Formula & Space group & Theory & Result & expt. \\
\hline
rhombohedral LiB2AsO6 & R-3, No. 148 & HSE06 & theoretical smallest direct gap 5.94 eV; theoretical energy gap including spin-orbit interaction 5.71 eV & - \\
trigonal SrVTeO6 & P-31c, No. 163 & HSE06 & theoretical smallest direct gap 3.06 eV; theoretical energy gap including spin-orbit interaction 3.05 eV & - \\
cubic Na4Ga3Ti3O12I & P-43n, No. 218 & HSE06 & theoretical smallest direct gap 5.08 eV & - \\
Sr3(BO3)2 & Pnnm & HSE06 & theoretical smallest direct gap 5.30 eV; theoretical energy gap including spin-orbit interaction 5.30 eV & - \\
cubic Rb3SbS3 & P213, No. 198 & r²SCAN+rVV10 & theoretical smallest direct gap 3.10 eV; theoretical energy gap including spin-orbit interaction 2.98 eV & - \\
monoclinic InHCl4 & C2/c, No. 15 & HSE06 & theoretical smallest direct gap 5.13 eV; theoretical energy gap including spin-orbit interaction 5.12 eV & - \\
monoclinic Eu2BiNbO6 & C2/m, No. 12 & HSE06 & theoretical smallest direct gap 1.32 eV & - \\
tetragonal InTiIrO6 & P42nm, No. 102 & HSE06 & theoretical smallest direct gap 1.64 eV & - \\
monoclinic UBr2F2 & C2/m, No. 12 & HSE06 & theoretical smallest direct gap 3.12 eV & - \\
monoclinic K2Ac2US6 & C2/m, No. 12 & HSE06 & theoretical smallest direct gap 2.81 eV & - \\
monoclinic KTl3(SeO3)2 & C2/m, No. 12 & HSE06 & theoretical smallest direct gap 3.74 eV; theoretical energy gap including spin-orbit interaction 3.47 eV; theoretical min. direct gap (incl. SOC) 3.56 eV & - \\
tetragonal Tl2HgGeSe4 & I-42m, No. 121 & HSE06 & theoretical smallest direct gap 1.17 eV; theoretical energy gap including spin-orbit interaction 0.95 eV; theoretical min. direct gap (incl. SOC) 0.95 eV & band gap 1.28 eV (tetragonal I-42m, 300 K, optical absorption) \\